DFT results

[r2SCAN meta-GGA] Na2S4O6·2H2O (C2, #5): electron polaron coupling constant α = 6.37, averaged LO-phonon energy ELO = 47 meV
[r2SCAN+rVV10] Sr3LaSb3 (Cc, #9): formation energy relative to the convex hull = 0.0 meV/atom, cohesive energy (E_coh) = 4.00 eV/atom, mass density = 5.27 g/cm3, ΔEf with SOC = -1.366 eV/atom
[DFT (PBEsol)] KTaO3 (Pm-3m, #221), under uniaxial strain of -2% in the [111] direction (remark: without LO-TO splitting): highest optical phonon frequency at Γ = 547 cm^-1; vs expt.: unstrained KTaO3 (Pm-3m): highest zone-centre phonon 546 cm⁻¹ (single crystal, 300 K, hyper-Raman scattering)
[r2SCAN meta-GGA] BaPdO2 (Cmcm, #63): elastic constant C11 = 79.3 GPa, elastic constant C12 = 60.4 GPa, elastic constant C13 = 49.5 GPa, elastic constant C22 = 139 GPa, elastic constant C23 = 66.9 GPa, elastic constant C33 = 187 GPa
[r2SCAN meta-GGA] LaGa2Al (Ama2): occupation n_4p per Ga atom = 2.0, mean energy of the filled gallium 4p states measured from the Fermi level = -2.98 eV, occupation n_3p per Al atom = 2.0, mean energy of the filled aluminum 3p states measured from the Fermi level = -3.05 eV
[r2SCAN+U] Ag5Fe2F12 (C2/m): Néel temperature TN = 10 K, TMF = 63 K, Weiss temperature θW = -21 K
[r2SCAN meta-GGA] CoIn4 (Pm-3m, #221): density of states within about 0.2 eV of the Fermi energy = 0.414 states/eV per atom
[r2SCAN meta-GGA] SrLa2ThN4 (Fmm2, #42): formation energy relative to the convex hull = 22 meV/atom, cohesive energy (E_coh) = 5.85 eV/atom, mass density = 7.33 g/cm3, ΔEf with SOC = -1.512 eV/atom
[EV93] Cu12Si5 (R32): density of states within about 0.4 eV of the Fermi energy = 0.288 states/eV per atom
[DFT (PBEsol)] AuGaS2 (R-3m): incompressibility = 80 GPa
[r2SCAN meta-GGA] Rb2Cd(SeO3)2 (R-3m, #166): rms displacement of Rb along c at 298 K = 0.121 Å, r.m.s. amplitude of thermal vibration of Rb transverse to the c-axis at T = 298 K = 0.138 Å, rms displacement of Cd along c at 298 K = 0.110 Å, r.m.s. amplitude of thermal vibration of Cd transverse to the c-axis at T = 298 K = 0.095 Å, rms displacement of Se along c at 298 K = 0.100 Å, r.m.s. amplitude of thermal vibration of Se transverse to the c-axis at T = 298 K = 0.098 Å
[r2SCAN+rVV10] Ni3P(110) [I-4] grown on BaF2(111) [Fm-3m], lattice match 2: shortest interfacial contact distance = 2.12 Å, interfacial dipole shift = 1.27 eV
[r2SCAN meta-GGA] CuInF4 (P-43m, #215), at a pressure of 4 GPa (remark: doubtful): V/N = 16 Å³ per atom
[HSE06 hybrid DFT] LaPO4 (P21/c): electronic part of the relative permittivity (εel) = 3.18, RI = 1.78, double refraction = 0.057, reflectance in the transparent region below the gap = 0.079, electronic polarizability = 7.75 Å³ per formula unit; vs expt.: refractive index 1.84 (monazite, at 589 nm, greatest principal value)
[AM05] zero-dimensional perovskite Cs4PbBr6: theoretical band gap Eg = 3.9 eV; vs expt.: optical gap 3.94 eV (single crystal, 295 K, optical absorption)
[r2SCAN meta-GGA] MgHfZr2 (R-3m, #166): σ_abs/V for a small spherical nanoparticle in water at λ = 400–700 nm = 15 μm²/μm³, σ_abs/V for a small spherical nanoparticle in water at λ = 700–1350 nm = 5.6 μm²/μm³
[r2SCAN meta-GGA] V6PtSn (Pm-3, #200): elastic constant C11 = 305 GPa, elastic constant C12 = 78.3 GPa, elastic constant C44 = 71.5 GPa
[PET-OMAD-S+D3(BJ) (machine-learned potential)] Rb2NaInI4 (P2/m, #10), -1.5% equibiaxial strain in (100): V/N = 39 Å³ per atom
[r2SCAN meta-GGA] (041) Y3Rh2Sb3 surface (Cmcm, #63): work function φ = 3.3 eV
[DFT (PBEsol)] ZrTi2N3 (P-3m1), C substituting for N (site 2 of 4), 1 in 24: substitutional energy = 1.8 eV
[r2SCAN meta-GGA] CuGa14AlO24 (P1, #1): incompressibility = 181 GPa
[r2SCAN with HSE06 band edges] rutile TiO2, Ti interstitial, at the defect's most favorable μ limit (remark: further charges may be stable): formation energy with the Fermi level at midgap = -3.43 eV
[r2SCAN meta-GGA] Li3Sc(BO3)2 (P2_1/c, #14), for T = 300 K: median mean free path of heat carriers = 30 nm, κ-weighted median phonon speed = 4.0 km/s, median τ of heat-carrying phonons = 6.4 ps
[r2SCAN meta-GGA] LaMnN2 (Pmmn): magnetic moment per atom = 0.0 μ_B/atom
[r2SCAN+rVV10 with HSE06 band edges] CaSnO3(01-12) [R-3] covered by ZrO2(111) [Fm-3m]: valence band offset ΔEv (positive if lower in CaSnO3) = -0.18 eV, conduction band offset ΔEc (positive if lower in CaSnO3) = 0.02 eV
[r2SCAN + spin-orbit coupling] Al2CS (I-42d, #122), hole-type charge carriers: 600 K Seebeck coefficient when doped to 1e+18 carriers per cubic centimeter = 741 μV K⁻¹, 600 K Seebeck coefficient when doped to 1e+19 carriers per cubic centimeter = 543 μV K⁻¹, 600 K Seebeck coefficient when doped to 1e+20 carriers per cubic centimeter = 347 μV K⁻¹, 600 K Seebeck coefficient when doped to 1e+21 carriers per cubic centimeter = 171 μV K⁻¹
[r2SCAN meta-GGA] AuSbTe (C2/m, #12): V/N = 29 Å³ per atom
[r2SCAN+rVV10 and r2SCAN] Cu2MgSnTe4 (I-42m, #121): maximum thickness-shear electromechanical coupling coefficient k² = 0.1 %, maximum e31,f of a clamped film = 0.07 C/m², energy harvesting figure of merit in the optimum orientation = 0 GPa
[r2SCAN meta-GGA] OsSi2P4 (P21): clamped-ion permittivity ε∞ computed with the r2SCAN functional = 14.73
[r2SCAN+rVV10] C20H24N2O10 (P-1, #2): formation energy relative to the convex hull = 153 meV/atom, cohesive energy (E_coh) = 4.90 eV/atom, mass density = 1.62 g/cm3
[HSE06 + spin-orbit coupling] Ca(OH)2-II, hole-type charge carriers: 600 K Seebeck coefficient when doped to 1e+18 carriers per cubic centimeter = 798 μV K⁻¹, 600 K Seebeck coefficient when doped to 1e+19 carriers per cubic centimeter = 599 μV K⁻¹, 600 K Seebeck coefficient when doped to 1e+20 carriers per cubic centimeter = 401 μV K⁻¹, 600 K Seebeck coefficient when doped to 1e+21 carriers per cubic centimeter = 206 μV K⁻¹
[HSE06 hybrid DFT] chalcopyrite MgSnAs2 (I-42d): theoretical minimum direct band gap = 1.30 eV